Computed values

Sr₃Al₂As₄ [C2/c, monoclinic], As self-interstitial | r²SCAN+rVV10 with HSE06 band edges | (+/0) thermodynamic transition level above the valence band edge 0.29 eV | (+/0) thermodynamic transition level below the conduction band edge 1.49 eV
YCuS2 [P-421m] | r²SCAN shifted to the HSE06 gap | calculated E_onset − Eg 0.27 eV | direct optical absorption onset E_onset at 10 μm⁻¹ 3.08 eV | α at 589 nm (direct transitions only) 0.00 per μm | ideal solar conversion efficiency of a 0.5 micron thick PV cell without phonon-assisted absorption 9.3 %
ScNi₅ [F4̄3m, cubic] | r2SCAN | mean atomic volume 12.0 Å3/atom; vs experimental value: ScNi5 (P6/mmm): volume 12.34 Å³/atom (diffraction)
Cu2CdSnTe4 [I-42m], +1.6% uniaxial strain along [001] | revPBE0 | mean atomic volume 31.2 Å3/atom
SrZr(AsO₄)₂ [P3̄m1, trigonal] | r2SCAN | mean atomic volume 15.2 Å3/atom
Rb2Zn2P2Cl [I4/mmm] | PBEsol | modulus of rigidity (G) 19 GPa | modulus of elasticity 48 GPa
amorphous Ti₀.₅₂Ga₀.₄₈O₁.₇₆ | r²SCAN+rVV10 (remark: a learned potential made the glass) | minimum thermal conductivity at 300 K (Cahill-Pohl model) 1.1 W/(m·K) | Cahill–Pohl κ_min in the high-temperature limit 1.3 W/(m·K) | longitudinal sound velocity 6.02 km/s | transverse sound speed cT 3.13 km/s
CaRh₄In₆ [I4̄2m, tetragonal] | r2SCAN | density of electronic states at εF 0.55 per eV per atom
Au₅Sb₃ [P4/mmm, tetragonal] | r2SCAN | colour parameter L* 90 | CIELAB red-green coordinate a* 0.00 | CIELAB b* (+ yellow, − blue) 3 | chroma in the CIE L*a*b* colour space 3
Ni₃RhAl₄ [P4/mmm, tetragonal] | r2SCAN | average second-order on-site IFC of Ni atoms 108 N/m | average second-order on-site IFC of Rh atoms 214 N/m | average second-order on-site IFC of Al atoms 154 N/m
SrLa₂Co [R3̄m, rhombohedral] | r2SCAN | mean atoms-in-molecules (AIM) basin volume for Sr 48.3 Å3 | mean atoms-in-molecules (AIM) basin volume for La 37.2 Å3 | mean atoms-in-molecules (AIM) basin volume for Co 26.0 Å3
Li2ThGeSe2S2 [P2/m] | PET-MAD-S 1.6 (machine-learned potential) | Debye temperature (elastic) 272.8 K
BaMg₅Si₃ [Cmcm, orthorhombic], at 300 K | r2SCAN | phonon thermal conductivity along the a axis 2.2 W/(m·K) | lattice thermal conductivity along the b axis 1.4 W/(m·K) | c-axis phonon thermal conductivity kph 1.7 W/(m·K)
Mg₂CdTe₃ [Cc, monoclinic] | r²SCAN+rVV10 and r²SCAN | position of the strongest Raman peak 50 cm⁻¹ | percentage contribution of the strongest mode to the total integrated Raman intensity 26 | Raman efficiency dS/dΩ of the most intense line 110 ×10⁻⁹ per cm per sr | total Raman scattering efficiency 420 ×10⁻⁹ per cm per sr | average electronic contribution to the dielectric constant 5.64
RbBrF₂ [R3̄m, rhombohedral] | r2SCAN | energy offset between the first and second valence bands 0.00 eV
Cu3GeS4 [I-42m] | r2SCAN | Cu 3d electron count per atom (filled states) 9.6 | barycentre of the filled part of the Cu 3d band referenced to the Fermi energy -2.20 eV | Ge 4s electron count per atom (filled states) 1.3 | barycentre of the filled part of the Ge 4s band referenced to the Fermi energy -10.50 eV | Ge 4p electron count per atom (filled states) 2.2 | S 3p electron count per atom (filled states) 4.7
Rb₂KPuF₆ [P2₁/c, monoclinic] | r²SCAN shifted to the HSE06 gap | refractive index extrapolated to infinite wavelength 1.44 | ε∞ 2.07 | n at 589 nm 1.45 | birefringence in the long-wavelength limit 0.011 | optical birefringence at 589 nm 0.012 | Abbe number Vd 75
R-3c AlF3(0001) on P63/mmc MnTe(10-12) | r²SCAN+rVV10 with HSE06 band edges | valence band discontinuity ΔEv (positive if higher in AlF₃) -7.73 eV | conduction band discontinuity ΔEc (positive if higher in AlF₃) 1.96 eV
terbium dodecaboride (TbB₁₂) [Fm3̄m, cubic] | r2SCAN | reflectivity (450 nm) 36 % | reflectivity (550 nm) 33 % | reflectivity (633 nm) 29 % | reflectivity (650 nm) 27 %
V₂TeSe₃ [P6̄m2, hexagonal] | r²SCAN+rVV10 | mean atomic volume 21.9 Å3/atom
K₂Y₂PaSe₆ [C2/m, monoclinic] | r²SCAN+rVV10 | E_VBM − E_VBM(opposite spin) 1.73 eV | conduction band edge splitting ΔEc between spin channels 0.10 eV
Pm-3m TiRu(100) on Ibam SiSe2(010) | r²SCAN+rVV10 with HSE06 band edges (remark: this method failed a lab check: a barrier's change between two metals on one substrate) | n-type Schottky barrier height 0.96 eV | p-type Schottky barrier height 1.70 eV
Nb₂CrSi₆ [C222, orthorhombic] | r2SCAN | single-crystal elastic constant C11 372 GPa | single-crystal elastic constant C12 61.6 GPa | single-crystal elastic constant C13 58.7 GPa | single-crystal elastic constant C22 321 GPa | single-crystal elastic constant C23 94.8 GPa | single-crystal elastic constant C33 419 GPa
Ta9VO25 [I-4], (100) surface, ending in O over Ta (out of TaO), O (out of TaO2), half a plane of O, TaO (out of TaO2), O (out of TaO) and O | r2SCAN | γ_surf 1.18 J/m^2
Cu₂GeSTeSe [P2₁, monoclinic] | PBEsol | mean atomic volume 21.6 Å3/atom
SrCaRu2O6 [Pmc21] | r2SCAN | saturation magnetization 0.40 T | spin polarization of the density of states at the Fermi level -100 %
HfTiCoIn [P4mm, tetragonal], +2% uniaxial strain along [110] | r2SCAN | calculated electronic band gap 0.00 eV
layered LiCoO2 [R-3m], electrons | HSE06+SOC | absolute Seebeck coefficient S(T = 300 K) at doping level N = 1e+18 cm⁻³ -721 μV K⁻¹ | absolute Seebeck coefficient S(T = 300 K) at doping level N = 1e+19 cm⁻³ -522 μV K⁻¹ | absolute Seebeck coefficient S(T = 300 K) at doping level N = 1e+20 cm⁻³ -326 μV K⁻¹ | absolute Seebeck coefficient S(T = 300 K) at doping level N = 1e+21 cm⁻³ -146 μV K⁻¹
Mg₃ZnO₄ [Pmmm, orthorhombic], Al atom occupying a Mg lattice site, site 1a at 0 0 0 | r²SCAN with HSE06 band edges | (+/0) thermodynamic transition level above the valence band edge 4.85 eV | (+/0) thermodynamic transition level below the conduction band edge 0.03 eV
Pt₅AgP [P4/mmm, tetragonal] | PET-OMat-S (machine-learned potential) | VRH shear modulus G 43.76 GPa | Young's modulus (Voigt–Reuss–Hill average) 122.1 GPa | c11 242.7 GPa | c12 207.8 GPa | c13 153.7 GPa | c33 243.5 GPa
CaSi₄O₉ [P2₁/c, monoclinic] | HSE06 | calculated electronic band gap 6.49 eV
InGaP₂ [R3m, rhombohedral] | HSE06 | mean atomic volume 23.0 Å3/atom